First-principles data

Compound & Symmetry & System & Method & Average volume per atom [A^3/atom] & measured \\
\hline
magnetoplumbite (lead hexaferrite) & - & - & MS2 & 9.2 & volume 10.44 Å³/atom (diffraction) \\
monoclinic V(PO4)(OH) & C2/c & - & r2SCAN+U & 10.2 & - \\
tetragonal YAu2Si2 & I4/mmm & - & r²SCAN & 18.4 & - \\
monoclinic Na2H2Te & C2/c & - & r²SCAN & 20.0 & - \\
Ag2Bi2SeSF4 & Amm2 & - & GGA-PBEsol & 20.3 & - \\
HfTi2Pd4Sb4 & I-42m & - & r²SCAN & 21.7 & - \\
In2Al2P3As & R3m & - & mBEEF & 23.6 & - \\
monoclinic Ca2NbN3 & C2/c & - & PET-OMat-S+D3(BJ) (machine-learned potential) & 15.3 & - \\
δ-tantalum mononitride & Fm-3m & - & r²SCAN & 10.6 & TaN (P6/mmm): volume 11.28 Å³/atom (diffraction) \\
monoclinic Ti5NbO12 & C2/m & - & r²SCAN & 10.7 & - \\
orthorhombic ZnLiVO4 & Cmcm & at 5 GPa & MACE-MPA-0+D3(BJ) (machine-learned potential) & 10.7 & - \\
hexagonal Mg3CuAg2In3 & P-62m & - & r²SCAN & 19.5 & - \\